Measured properties

In the laboratory, SbCl3F6 (Cmce, Z = 8, 130 K, diffraction) shows a unit cell volume of 1448 Å³.

In the laboratory, KScO2 (α-NaFeO2 type, R-3m, hexagonal axes, 12 atoms per cell, powder) shows a unit cell volume of 164.3 Å³.

In the laboratory, Ge4As2Te7 (trigonal, R-3m, hexagonal axes, 39 atoms per cell) shows a unit cell volume of 1054 Å³.

In the laboratory, MoS2 (2H, P63/mmc, Z = 2) shows a unit cell volume of 105.7 Å³.